Na2HfS3 (C2/m) | r2SCAN meta-GGA | r2SCAN-calculated gap in the absence of spin-orbit effects 2.46 eV
Cu3VTeS3 (R3m) | r2SCAN meta-GGA | r2SCAN-calculated gap in the absence of spin-orbit effects 0.94 eV
BaAg2SnTe3S (P1) | r2SCAN meta-GGA | r2SCAN-calculated gap in the absence of spin-orbit effects 0.35 eV
MgLiPS4 (I-4) | r2SCAN meta-GGA | r2SCAN-calculated gap in the absence of spin-orbit effects 3.10 eV
Ba10LaBi9O30 (P-1) | r2SCAN meta-GGA | r2SCAN-calculated gap in the absence of spin-orbit effects 0.75 eV
In2Te2S (I4_1md) | r2SCAN meta-GGA | r2SCAN-calculated gap in the absence of spin-orbit effects 1.53 eV
CsAlN4H8 (P4/n) | r2SCAN meta-GGA | r2SCAN-calculated gap in the absence of spin-orbit effects 4.07 eV
Na6MgH8 (Fm-3m) | r2SCAN meta-GGA | r2SCAN-calculated gap in the absence of spin-orbit effects 4.09 eV
WSb2O6 (P-1) | r2SCAN meta-GGA | r2SCAN-calculated gap in the absence of spin-orbit effects 1.82 eV [experiment: WSb2O6 (P-1): band gap = 2.42 eV (nanostructure, UV-vis absorption edge of a suspension)]
BiYSrBaO6 (P222) | r2SCAN meta-GGA | r2SCAN-calculated gap in the absence of spin-orbit effects 2.67 eV
ScHTe (P-6m2) | r2SCAN meta-GGA | r2SCAN-calculated gap in the absence of spin-orbit effects 0.83 eV
WBiO4F (C2/m) | r2SCAN meta-GGA | r2SCAN-calculated gap in the absence of spin-orbit effects 4.53 eV
(C4H4N2)(C6H2O4Cl2) (P-1) | r2SCAN meta-GGA | r2SCAN-calculated gap in the absence of spin-orbit effects 1.51 eV
pyrochlore-type In2Pd2O7 | r2SCAN meta-GGA | r2SCAN-calculated gap in the absence of spin-orbit effects 2.12 eV
HgLiRbS2 (I-4m2) | r2SCAN meta-GGA | r2SCAN-calculated gap in the absence of spin-orbit effects 1.54 eV
C23H45N3O3 (P1) | r2SCAN meta-GGA | r2SCAN-calculated gap in the absence of spin-orbit effects 5.28 eV